First-principles data

Formula & Symmetry & System & Theory & Remark & Result & experimental value \\
\hline
Ta₂IrNiSi₄ & Pm, monoclinic & - & GAM & - & density of states N(E) averaged over approximately EF ± 0.4 eV 0.367 states/eV per atom & - \\
Ba₂ZnCd₃Al₂Si₂ & C2, monoclinic & - & r2SCAN & - & density of states N(E) averaged over approximately EF ± 0.4 eV 0.292 states/eV per atom; frequency of the highest optical mode at Γ in the computed cell 339.0 cm⁻¹ & - \\
CaY₂InN & P4/mmm, tetragonal & hafnium incorporated on the calcium sublattice (HfCa), 25% Hf doping & PBEsol & - & density of states N(E) averaged over approximately EF ± 0.4 eV 0.328 states/eV per atom & - \\
Te & Cmmm, orthorhombic & - & rev-vdW-DF2 & - & density of states N(E) averaged over approximately EF ± 0.4 eV 0.619 states/eV per atom & - \\
Lu₆In₂O & Fm-3m, cubic & - & PBEsol & - & density of states N(E) averaged over approximately EF ± 0.4 eV 0.825 states/eV per atom & - \\
AuGeSb & P3m1, trigonal & - & TPSS & - & density of states N(E) averaged over approximately EF ± 0.4 eV 0.453 states/eV per atom & - \\
La₂Rh₄ZnGe₃ & C222, orthorhombic & arsenic incorporated on the germanium sublattice (AsGe) (4-fold site), 1 of 9 replaced & HSE06 & - & density of states N(E) averaged over approximately EF ± 0.4 eV 0.432 states/eV per atom & - \\
Hf2ZrC2N & P3m1 & - & BEEF-vdW & - & density of states N(E) averaged over approximately EF ± 0.4 eV 0.169 states/eV per atom & - \\
Nb₅V₃C₃N₅ & P3m1, trigonal & hafnium incorporated on the niobium sublattice (Hf_Nb) (site 1 of 5), 20% Hf doping & LDA & - & density of states N(E) averaged over approximately EF ± 0.4 eV 0.582 states/eV per atom & - \\
Ag₅Cu₂ & C2/m, monoclinic & neutral silver-on-copper antisite defect (AgCu), supercell of 35 atoms & PBEsol & - & density of states N(E) averaged over approximately EF ± 0.4 eV 0.281 states/eV per atom & - \\
MoWFe₂Pt₄ & P4/mmm, tetragonal & (1+1) SL & HISS & - & density of states N(E) averaged over approximately EF ± 0.4 eV 0.309 states/eV per atom; DOS spin polarization near EF -9.83 %; highest spin magnetic moment among all atomic sites 3.432 μ_B & - \\
AlGaSnBi2 & I-4m2 & - & PBEsol & - & density of states N(E) averaged over approximately EF ± 0.4 eV 0.497 states/eV per atom & - \\
MoW₂Co & Ama2, orthorhombic & - & HSE12s & - & density of states N(E) averaged over approximately EF ± 0.4 eV 0.386 states/eV per atom; DOS spin polarization near EF 1.68 %; highest spin magnetic moment among all atomic sites 2.608 μ_B & - \\
Sc3VRu4 & P4/mmm & - & LDA & - & density of states N(E) averaged over approximately EF ± 0.4 eV 0.663 states/eV per atom & - \\
Zr₂NiGe₂ & C2/m, monoclinic & palladium incorporated on the nickel sublattice (PdNi), 1 of 6 replaced & HISS & - & density of states N(E) averaged over approximately EF ± 0.4 eV 0.350 states/eV per atom & - \\
ZrCuGa & F-43m, cubic & - & PBEsol & - & density of states N(E) averaged over approximately EF ± 0.4 eV 0.207 states/eV per atom & - \\
Ba₃Au₈Sn₃ & C2/m, monoclinic & - & r2SCAN+SOC & - & density of states N(E) averaged over approximately EF ± 0.4 eV 0.400 states/eV per atom & - \\
face-centered cubic Ag & - & iridium on a lattice site (IrAg), 1 of 27 replaced & HSE06 & doubtful & density of states N(E) averaged over approximately EF ± 0.4 eV 0.215 states/eV per atom & - \\
UPd₂Si₂ & I4/mmm, tetragonal & - & HISS & - & density of states N(E) averaged over approximately EF ± 0.4 eV 0.511 states/eV per atom; highest spin magnetic moment among all atomic sites 2.556 μ_B & ordered moment 2.2 μB (for U, give or take 0.1, at 5 K, by neutron diffraction, on a single crystal) \\
ScCoNi₂B₂ & Cccm, orthorhombic & - & LDA & - & density of states N(E) averaged over approximately EF ± 0.4 eV 0.469 states/eV per atom & - \\
TaSTe & F-43m & on the lattice of HfSTe & LAK & - & density of states N(E) averaged over approximately EF ± 0.4 eV 0.672 states/eV per atom & - \\
MnFe₈Pt₃ & Cmmm, orthorhombic & - & PBEsol & not the ground state & density of states N(E) averaged over approximately EF ± 0.4 eV 1.305 states/eV per atom; DOS spin polarization near EF -16.63 %; highest spin magnetic moment among all atomic sites 3.026 μ_B & - \\
Nb6C2ON3 & Cm & +2.4% biaxial strain in the (001) plane & r2SCAN+SOC & - & density of states N(E) averaged over approximately EF ± 0.4 eV 0.152 states/eV per atom; strain energy 22.11 meV atom⁻¹; average in-plane stress (tensile positive) 12.25 GPa & - \\
Mg₂InN & R-3m, rhombohedral & neutral magnesium-site vacancy (VMg), supercell of 28 atoms & SOGGA & doubtful & density of states N(E) averaged over approximately EF ± 0.4 eV 0.257 states/eV per atom & - \\
RhPt8 & I4/mmm & - & optB86b-vdW & - & density of states N(E) averaged over approximately EF ± 0.4 eV 1.590 states/eV per atom & - \\
C15 CaPd2 & Fd-3m & - & LDA & - & density of states N(E) averaged over approximately EF ± 0.4 eV 0.510 states/eV per atom & - \\
In₅Bi & R32, rhombohedral & - & r2SCAN & - & density of states N(E) averaged over approximately EF ± 0.4 eV 0.443 states/eV per atom & - \\
Sr₄Zn₈SnGeSi₆ & I-42m, tetragonal & P = 7.5 GPa & PBEsol & - & density of states N(E) averaged over approximately EF ± 0.4 eV 0.167 states/eV per atom & - \\
Cu₂CdSnSTe₃ & Cm, monoclinic & selenium incorporated on the tellurium sublattice (SeTe) (site 2 of 2), 1 of 12 replaced & PBEsol & - & density of states N(E) averaged over approximately EF ± 0.4 eV 0.132 states/eV per atom & - \\
Al₃BP₃Sb & Pmm2, orthorhombic & in the unit cell of Al₃BP₃As & BEEF-vdW & - & density of states N(E) averaged over approximately EF ± 0.4 eV 0.090 states/eV per atom & - \\
Ba₂As & I4/mmm, tetragonal & lead incorporated on the arsenic sublattice (PbAs), 1 of 10 replaced & LDA & - & density of states N(E) averaged over approximately EF ± 0.4 eV 0.527 states/eV per atom & - \\
In4HgS3 & P2/c & - & MGGAC & - & density of states N(E) averaged over approximately EF ± 0.4 eV 0.267 states/eV per atom & - \\